crystal & symmetry & system & lab value & functional & remark & result \\
\hline
B$_{6}$CdO$_{18}$Sr$_{6}$Zr & R-3, no. 148 & - & - & DFT (r2SCAN) & - & cadmium 4d occupation number per atom 10; VBM-referenced center of mass of the occupied Cd 4d partial DOS -5.98 eV; zirconium 4d occupation number per atom 1.8; VBM-referenced center of mass of the occupied Zr 4d partial DOS -4.02 eV; boron 2p occupation number per atom 1.0; VBM-referenced center of mass of the occupied B 2p partial DOS -4.04 eV \\
CaIn$_{6}$Ni$_{2}$Pd$_{2}$ & Amm2, no. 38 & - & - & PET-OMat-S (machine-learned potential) & - & volume per atom 20.3 Å³ per atom \\
B1 cesium fluoride & - & +2.25% biaxial strain parallel to (001) & unstrained CsF (Fm-3m): band gap 9.9 eV & WC & - & computed VBM–CBM gap 5.23 eV \\
Cs$_{6}$NpO$_{6}$ & R-3, no. 148 & - & - & DFT (r2SCAN) & - & Pugh's ductility index (B/G) 1.72; longitudinal sound velocity 2.73 km s⁻¹; sound velocity v$_{T}$ (shear mode) 1.56 km s⁻¹; Debye-averaged speed of sound 1.74 km s⁻¹; Debye temperature (Θ$_{D}$) 177 K; minimum lattice thermal conductivity κ$_{min}$ 0.38 W m⁻¹ K⁻¹ \\
CaF$_{8}$Mg$_{2}$V & Cmmm, no. 65 & - & - & r2SCAN with spin–orbit coupling & - & orbital moment of V for a-axis magnetisation -0.026 μB \\
B$_{2}$Na$_{2}$O$_{7}$U & C2/c, no. 15 & - & - & DFT (r2SCAN) & - & hole effective mass along the b axis 1.3 mₑ; effective hole mass m$_{h}$ parallel to [101] 1.7 mₑ; m$_{h}$* at 5° from [10−1] 5.0 mₑ \\
AlGaPtRu & F-43m, no. 216 & - & - & DFT (PBEsol) & - & min. optical phonon freq. at Γ (imag. as negative) 155.2 cm^-1; λ$_{ep}$ 0.241; conduction-electron mean free path at room temperature 22.52 nm \\
O$_{6}$ScY$_{3}$ & R-3, no. 148 & vacancy on the Y sublattice (VY), optimal growth conditions for forming the defect & - & r2SCAN with HSE06 band edges & - & defect formation energy with E$_{F}$ halfway between the VBM and CBM 1.81 eV \\
C$_{2}$HfTa(100) slab & P4/mmm, no. 123 & terminated by a half-occupied layer of TaC, with HfC beneath & - & DFT (r2SCAN) & - & work function φ 3.80 eV \\
Mg5Ag & Cm & - & - & DFT (r2SCAN) & - & Im ε$_{inter}$ at ħω = 3 eV 3.0; Im ε$_{inter}$ at ħω = 5 eV 0.74 \\
CsK2LaI6 & R3 & - & - & DFT (r2SCAN) & - & formation energy -1.88 eV/atom \\
BaCl$_{8}$Pu$_{2}$ & P-1, no. 2 & - & - & r2SCAN+rVV10 & - & electron effective mass along an axis tilted 16 degrees from [111] 30 mₑ \\
NbO$_{4}$Sb & Pnna, no. 52 & - & NbO4Sb (stibiocolumbite, Pna21): refractive index 2.42 (at 589 nm, least principal value) & r2SCAN shifted to the HSE06 gap & - & long-wavelength limit of the optical refractive index n$_{∞}$ 2.29; high-frequency dielectric constant 5.26; refractive index n (λ = 589 nm) 2.39; birefringence Δn at long wavelengths 0.064; refractive-index anisotropy at 589 nm 0.065; Abbe number V$_{d}$ 18 \\
AgCu2AsS4 & I-42m, no. 121 & - & - & DFT (r2SCAN) & signs depend on the cell's orientation & piezo constant e14 -0.22 C/m2; piezo constant e36 -0.09 C/m2 \\
Mn$_{3}$TiVZr(01-11) slab & P-3m1, no. 164 & - & - & DFT (r2SCAN) & - & work function φ 3.75 eV \\
Ga$_{3}$Sc$_{2}$ & Fdd2, no. 43 & - & - & DFT (r2SCAN) & - & real permittivity ε′ at 633 nm -3.1; Im(ε) at 633 nm 20 \\
IPuS & Pmmn, no. 59 & - & - & r2SCAN+rVV10 & - & energy above the convex hull 42 meV per atom; cohesive energy 4.53 eV/atom; calculated density 6.22 g/cm3; energy of formation including the spin-orbit interaction -1.749 eV/atom \\
La$_{3}$N$_{11}$Si$_{2}$Ti$_{4}$(111) slab & P4bm, no. 100 & - & - & DFT (r2SCAN) & may be polar & E$_{surf}$ 1.59 J/m2 \\
baddeleyite-type hafnia & - & interstitial H atom paired with a vacancy on the Hf sublattice (H$_{\mathrm{i}}$–V$_{\mathrm{Hf}}$) & - & hybrid DFT (HSE06) & the host may rearrange around v_Hf–H_i(-5); v_Hf–H_i(-5) may not be converged; v_Hf(-4) may not be converged & complex binding energy for E$_{F}$ at the CBM (positive = bound) 0.02 eV \\
BaO$_{5}$RhSr$_{2}$(100) slab & Immm, no. 71 & d$_{slab}$ = 7.6 Å & - & DFT (PBEsol) & - & E$_{surf}$ 1.00 J/m2 \\
FeK$_{3}$O$_{3}$ & C2/m, no. 12 & T = 300 K & - & r2SCAN+U & - & lattice thermal conductivity along the a axis within a single 100 nm grain 1.5 W m⁻¹ K⁻¹; intragranular κ$_{lat}$ along the b axis (grain size 100 nm) 0.93 W m⁻¹ K⁻¹; κ$_{L}$ ∥ c (within one 100 nm grain) 1.1 W m⁻¹ K⁻¹ \\
Bi$_{2}$MnO$_{6}$Pd & R3, no. 146 & Cr replacing Mn (CrMn), 1 out of 4 & - & DFT (PBEsol) & not the ground state & substitutional energy -0.14 eV \\
Br$_{2}$InNa & Fd-3m, no. 227 & - & - & r2SCAN+rVV10 & - & NN Na–Br separation 2.99 Å; NN In–Br separation 3.27 Å \\
CdCu$_{2}$SeSnTe$_{3}$ & Cm, no. 8 & - & - & hybrid DFT (HSE06) & - & volume per atom 29.0 Å³ per atom \\
R-3m AgScO$_{2}$(01-12)/Fm-3m SnTe(100) & - & - & - & r2SCAN+rVV10 with HSE06 band edges & - & valence band step from the substrate to the film -2.55 eV; conduction band step from the substrate to the film 0.715 eV \\
Si$_{0.59}$Mg$_{0.41}$O$_{0.862}$N$_{0.485}$ glass & - & - & - & r2SCAN with HSE06's shift & a learned potential made the glass & computed Tauc-plot optical bandgap 5.231 eV; n(633 nm) 1.758 \\
C$_{6}$H$_{15}$N$_{3}$O$_{10}$P$_{2}$ & P2$_{1}$, no. 4 & - & - & r2SCAN+rVV10 & - & energy above the convex hull 99 meV per atom; cohesive energy 4.58 eV/atom; calculated density 1.82 g/cm3 \\
SY$_{2}$Zn & Cmcm, no. 63 & - & - & DFT (r2SCAN) & - & electric field gradient V$_{zz}$ at Zn -4.14 ×10²¹ V/m²; asymmetry parameter η of the Zn EFG tensor 0.70; absolute value of eQV_zz/h at the zinc nucleus 12.2 MHz; highest Zn NQR frequency 3.39 MHz; electric field gradient V$_{zz}$ at S -2.38 ×10²¹ V/m²; asymmetry parameter η of the S EFG tensor 0.34 \\
CaRhZn$_{5}$ & P4/mmm, no. 123 & - & - & DFT (LDA) & - & volume per atom 17.0 Å³ per atom \\
Ca$_{5}$Zn$_{4}$ & C2/m, no. 12 & - & - & DFT (r2SCAN) & - & single-crystal elastic constant C44 23.2 GPa; single-crystal elastic constant C55 15.6 GPa; single-crystal elastic constant C66 24.1 GPa; single-crystal elastic constant C15 -2.0 GPa; single-crystal elastic constant C25 -0.1 GPa; single-crystal elastic constant C35 -6.1 GPa \\
Sr2TmGaSe5 & Cmc21 & - & - & hybrid DFT (HSE06) & 4f levels left out & computed VBM–CBM gap 2.11 eV \\
TmAuGe & P63mc & - & - & DFT (PBEsol) & doubtful & electronic density of states near the Fermi level (within about 0.2 eV) 3.181 states/eV per atom \\